Calculated properties

Q: What does DFT (r2SCAN) give for orthorhombic Nb3NaO8(1 0 1) surface (Ibam) (top layer half a layer of O, then O, from the bulk band edges)?
A: The CBM depth below vacuum is 5.3 eV.

Task: estimate the OFR2 result for rutile MnF2 (P42/mnm).
Answer: spin magnetic moment of Mn 4.13 μB
Experiment gives it an ordered moment of 5.04 μB (rutile, single crystal, for Mn, high-energy nonresonant magnetic x-ray diffraction).

Task: estimate the DFT (r2SCAN) result for tetragonal Pt12Hf3Sc (P4/mmm).
Answer: average Bader charge of Sc 1.73 e, average Bader charge of Hf 2.00 e and average Bader charge of Pt -0.64 e

Q: What does r2SCAN with spin–orbit coupling give for C26H26N2O3S (P1)?
A: The bandgap (r2SCAN, SOC included) is 1.73 eV.

Task: estimate the DFT (r2SCAN) result for monoclinic Ni3CaAs2 (C2/m).
Answer: n(Ni 3d) per atom summed over filled states 8.9, mean energy of the filled nickel 3d states measured from the Fermi level -2.07 eV, n(As 4s) per atom summed over filled states 1.7, mean energy of the filled arsenic 4s states measured from the Fermi level -12.14 eV, n(As 4p) per atom summed over filled states 4.1 and mean energy of the filled arsenic 4p states measured from the Fermi level -4.40 eV

Q: What does r2SCAN+U give for rhombohedral Mn3GeO6 (R3)?
A: The hull distance is 25 meV per atom and the density is 5.33 g/cm3.

Task: estimate the MEAM (force field) result for MnFe2Ni5 (Cmmm).
Answer: incompressibility 178 GPa

Q: What does PET-OMat-S (machine-learned potential) give for orthorhombic BiCd6Ba2Sb (Amm2) (at the lattice parameters of Ba2In6BiSb)?
A: The lowest Γ-point phonon frequency excluding acoustic modes (imaginary reported as negative) is 17.55 cm⁻¹.

Q: What does DFT (r2SCAN) give for tetragonal IrFe7 (I4/mmm)?
A: The magnitude of the Ir spin magnetic moment with spin-orbit coupling is 0.72 μB and the net spin moment μS from a spin-orbit calculation is 19.93 μB per formula unit.

Task: estimate the r2SCAN+U result for monoclinic Cu3Zn3As4O16 (P21/c).
Answer: magnetization M 0.0 μB per atom

Task: estimate the HSE06 with spin–orbit coupling result for holes in the valence band of cubic Bi6Sr4O19 (I23) (remark: The holes are so heavy that they may hop rather than move in bands, which the calculation assumes).
Answer: Seebeck coefficient at 900 K and a carrier concentration of 1e+18 cm⁻³ 626 μV/K, Seebeck coefficient at 900 K and a carrier concentration of 1e+19 cm⁻³ 616 μV/K, Seebeck coefficient at 900 K and a carrier concentration of 1e+20 cm⁻³ 419 μV/K and Seebeck coefficient at 900 K and a carrier concentration of 1e+21 cm⁻³ 214 μV/K

Task: estimate the DFT (r2SCAN) result for tetragonal Mg4BaGe3 (P4/mmm).
Answer: abs. cross section per particle volume (small sphere in water, 400–700 nm) 7.7 μm²/μm³ and abs. cross section per particle volume (small sphere in water, 700–1350 nm) 1.6 μm²/μm³

Q: What does hybrid DFT (HSE06) give for monoclinic PtSrBaI (P21/m) (remark: without LO-TO splitting)?
A: The highest-frequency Γ mode without LO–TO splitting is 132 cm⁻¹.

Q: What does DFT (r2SCAN) give for rhombohedral B7P3As2Sb2 (R3m)?
A: The lowest Γ-point phonon frequency excluding acoustic modes (imaginary reported as negative) is 69.33 cm⁻¹, the κl,avg (300 K) is 149.7 W/m·K, the κph(300 K) perpendicular to the c axis is 197.8 W/m·K, the κL along the c axis at 300 K is 53.42 W/m·K and the average lattice thermal conductivity of the isotopically pure crystal at 300 K is 172.8 W/m·K.

Q: What does DFT (r2SCAN) give for orthorhombic FeOTe (Cmmm)?
A: The n(Fe 3d) per atom summed over filled states is 6.1, the mean energy of the filled iron 3d states measured from the Fermi level is -3.93 eV, the n(O 2p) per atom summed over filled states is 5.2, the mean energy of the filled oxygen 2p states measured from the Fermi level is -4.55 eV, the n(Te 5s) per atom summed over filled states is 1.9 and the mean energy of the filled tellurium 5s states measured from the Fermi level is -11.76 eV.

Q: What does hybrid DFT (HSE06) give for monoclinic RuRb4O5 (C2)?
A: The calculated band gap is 2.6 eV.

Q: What does DFT (r2SCAN) give for monoclinic Al8W3 (C2/m)?
A: The bulk resistivity times mean free path along the axis where the product is largest is 306 ×10⁻¹⁶ Ω m².

Q: What does r2SCAN+rVV10 give for MgZn2Te3 (Cc)?
A: The lattice thermal conductivity along the a axis at 300 K from the Boltzmann transport equation with r2SCAN is 12.16 W/m·K, the lattice thermal conductivity along the b axis at 300 K (BTE, r2SCAN) is 11.14 W/m·K, the lattice contribution to the c-axis thermal conductivity at 300 K from Boltzmann transport theory at the r2SCAN level is 12.08 W/m·K, the Λ at κ_cum/κL = 0.5 (r2SCAN phonon BTE, 300 K) is 355.8 nm, the average LTC at 300 K excluding isotope scattering, from r2SCAN Boltzmann transport calculations is 11.99 W/m·K and the Γ_4ph/Γ_total of heat-carrying phonons at 300 K (r2SCAN, BTE) is 21.5 %.

Q: What does r2SCAN+U give for monoclinic WTaCa2O6 (P21/c)?
A: The electron effective mass is 2.40 mₑ.

Q: What does DFT (r2SCAN) give for the N_O-P_Si complex in zircon (ZrSiO4) (remark: the host may rearrange around N_O–P_Si(+3))?
A: The metastable (4+/3+) thermodynamic transition level above the valence band edge is -0.38 eV.

Q: What does DFT (r2SCAN) give for monoclinic Cd3Na2O4 (C2/m)?
A: The energy separation ΔE to the next valence band is 0.13 eV.

Task: estimate the r2SCAN+rVV10 result for Ba4AsCl5 (Immm).
Answer: electron effective mass 0.54 mₑ

Q: What does DFT (r2SCAN) give for ZrTa2Rh (P4mm)?
A: The incompressibility is 187 GPa.

Q: What does r2SCAN+rVV10 give for CrSBr(001) with a K2SO4(010) overlayer?
A: The interface separation energy is 0.21 J/m^2, the shortest distance across the interface is 3.20 angstrom and the interface dipole (ID) is 0.07 eV.